First-principles data

When CaMgMo2N4 (space group P-3m1) is calculated with r2SCAN meta-GGA, the bulk modulus B is 248 GPa. When Cu₂GaAlO₄ (space group P6̄m2, No. 187) is calculated with GGA-PBEsol, the bulk modulus B is 175 GPa. We ran r2SCAN meta-GGA on CoPd₅Te₄ (space group C2, No. 5) and found that its bulk modulus B is 81 GPa. When La₃BiPO (space group P2₁/m, No. 11) is calculated with r2SCAN+rVV10, the bulk modulus B is 55 GPa. We ran PET-MAD-S 1.6 (machine-learned potential) on Ca₃In₂Al (space group P4/mmm, No. 123) and found that its bulk modulus B is 36 GPa. We ran r2SCAN+U on MgNi₄O₈ (space group R3̄m, No. 166) and found that its bulk modulus B is 118 GPa. We ran r2SCAN+rVV10 on Li₃GeSe₃ (space group R3̄, No. 148) and found that its bulk modulus B is 21 GPa. We ran r2SCAN+rVV10 on K₂AuP (space group Cmcm, No. 63) and found that its bulk modulus B is 28 GPa. When Mg₅Zr₃ (space group I4/mmm, No. 139) is calculated with MACE-MPA-0 (machine-learned potential), the bulk modulus B is 65 GPa. When YAgIn₅ (space group P4/mmm, No. 123) is calculated with r2SCAN meta-GGA, the bulk modulus B is 59 GPa. We ran r2SCAN meta-GGA on NaMgF3 (space group Cmcm) and found that its bulk modulus B is 72 GPa. Measurements on NaMgF3 (Cmcm) find a bulk modulus of 54 GPa (powder, high-pressure XRD equation of state extrapolated to zero pressure). We ran r2SCAN meta-GGA on CoNi (space group R3̄m, No. 166) and found that its bulk modulus B is 224 GPa.